Calculated properties

Formula & Symmetry & Case & Method & Electronic specific heat coefficient [mJ/(mol K²)] & experiment \\
\hline
Cr3N & P6_322 & -1.5% biaxial strain in the (0001) plane & PBEsol+DMFT & 12.404 & - \\
Ca2MoO4 & I4/mmm & on the lattice of Sr2MoO4 & PBEsol+DMFT & 10.815 & - \\
Ti2Se & P6_3/mmc & on the lattice of Hf2Se & PBEsol+DMFT & 7.398 & - \\
ZrVS4 & P2/m & - & PBEsol+DMFT & 24.000 & - \\
SrMoO3 & Imma & +6.75% shear strain between [100] and [001] & PBEsol+DMFT & 8.515 & SrMoO3 (Imma): Sommerfeld coefficient 7.9 mJ/(mol K²) (roughly, from the heat capacity, on single crystals) \\
SrCoNi4 & P-6m2 & - & PBEsol+DMFT & 104.22 & - \\
V4CN & P-3m1 & - & PBEsol+DMFT & 10.728 & - \\
HfTiIr2Ag2Ga2 & P-4m2 & - & PBEsol+DMFT & 13.184 & - \\
Hf3Co6AlIn2 & Immm & - & PBEsol+DMFT & 82.19 & - \\
TiPdTe4 & P-3m1 & - & PBEsol+DMFT & 8.478 & - \\
Mo & Fddd & - & PBEsol+DMFT & 1.799 & Mo (β): Sommerfeld coefficient 1.83 mJ/(mol K²) \\
TaIrCo4 & F-43m & +1.5% biaxial strain in the (001) plane & PBEsol+DMFT & 76.86 & - \\
Hf2TiSe3Te3 & P3m1 & - & PBEsol+DMFT & 5.409 & - \\
RuCo2Ga & Fm-3m & on the lattice of FeCo2Ga & PBEsol+DMFT & 68.88 & - \\
Ti5VSn2O2 & Amm2 & at 3 GPa & PBEsol+DMFT & 22.64 & - \\
Ta6HfRu & I4/mmm & - & PBEsol+DMFT & 18.280 & - \\